Calculated properties

* cubic sodium thiophosphate: DFT-HSE06 calculated smallest valence-to-conduction band separation at the same k-point 3.33 eV; vs experiment: Na3PS4 (P-421c): band gap = 4.05 eV (powder, UV-vis diffuse reflectance)
* BaMnSnF6 (P3): DFT-HSE06 calculated smallest valence-to-conduction band separation at the same k-point 5.34 eV, calculated band gap in the presence of spin-orbit coupling 5.31 eV
* Ca4MnO5 (R-3m): DFT-HSE06 calculated smallest valence-to-conduction band separation at the same k-point 4.28 eV
* OsBr3Cl2 (P-1): DFT-HSE06 calculated smallest valence-to-conduction band separation at the same k-point 1.49 eV
* RbNaBi2O4 (C2): DFT-HSE06 calculated smallest valence-to-conduction band separation at the same k-point 3.11 eV, calculated band gap in the presence of spin-orbit coupling 2.98 eV, calculated lowest direct bandgap including spin-orbit interaction 3.00 eV
* Nd2TiVO6 (P2/c): DFT-HSE06 (remark: 4f levels left out) calculated smallest valence-to-conduction band separation at the same k-point 1.58 eV
* Ba2SrMoO6 (Fm-3m): DFT-HSE06 calculated smallest valence-to-conduction band separation at the same k-point 3.51 eV, calculated band gap in the presence of spin-orbit coupling 3.46 eV
* Mg3Te2Se (Cc): DFT-HSE06 calculated smallest valence-to-conduction band separation at the same k-point 3.20 eV
* Cs2Y2NpSe6 (C2/m): DFT-HSE06 calculated smallest valence-to-conduction band separation at the same k-point 2.58 eV
* CaCrP2O7 (P-1): DFT-HSE06 calculated smallest valence-to-conduction band separation at the same k-point 4.19 eV
* bismuth indate (Pcca): DFT-r2SCAN calculated smallest valence-to-conduction band separation at the same k-point 1.86 eV, calculated band gap in the presence of spin-orbit coupling 1.74 eV
* Rb2Se2S (Cmc21): DFT-HSE06 calculated smallest valence-to-conduction band separation at the same k-point 2.06 eV, calculated band gap in the presence of spin-orbit coupling 1.86 eV